Simulation summary

MnPt5As [P4/mmm] by DFT (PBEsol) → volume 15.5 A^3/atom
rhombohedral MgHfN$_2$ [R-3m, No. 166] by HSE06 hybrid DFT → volume 11.1 A^3/atom
monoclinic TiNb$_2$O$_4$ [C2/m, No. 12] by r2SCAN+U → volume 12.0 A^3/atom
MnGa2Br6Cl2 [C2/m] by r2SCAN+U+rVV10 → volume 29.6 A^3/atom
tetragonal Na$_2$I$_3$BrF$_2$ [I4mm, No. 107] by HISS → volume 29.2 A^3/atom
orthorhombic YPtNi [Imma, No. 74] by DFT (PBEsol) → volume 16.5 A^3/atom
orthorhombic Sm$_2$Ru$_3$Ge$_5$ [Ibam, No. 72] by r2SCAN meta-GGA → volume 17.9 A^3/atom; vs observed: Sm2Ru3Ge5 (P4/mnc): volume = 17.42 Å³/atom (298 K, diffraction)
SmAgAs2 [Pnma] by r2SCAN meta-GGA → volume 21.3 A^3/atom
rhombohedral ordered Cs$_2$S$_{0.5}$Te$_{0.5}$ [R-3m, No. 166] by MACE-MPA-0 (machine-learned potential) → volume 52.4 A^3/atom
Ca2LaY [P4mm] by DFT-LDA → volume 34.3 A^3/atom
triclinic C$_{12}$H$_{16}$Cl$_2$MnN$_2$O$_3$ [P-1, No. 2] by r2SCAN+rVV10 → volume 10.3 A^3/atom
monoclinic C$_4$H$_{16}$In$_2$N$_2$Sb$_2$Se$_7$ [C2/c, No. 15] by r2SCAN+rVV10 → volume 15.5 A^3/atom; vs observed: volume = 15.86 Å³/atom (296 K, diffraction)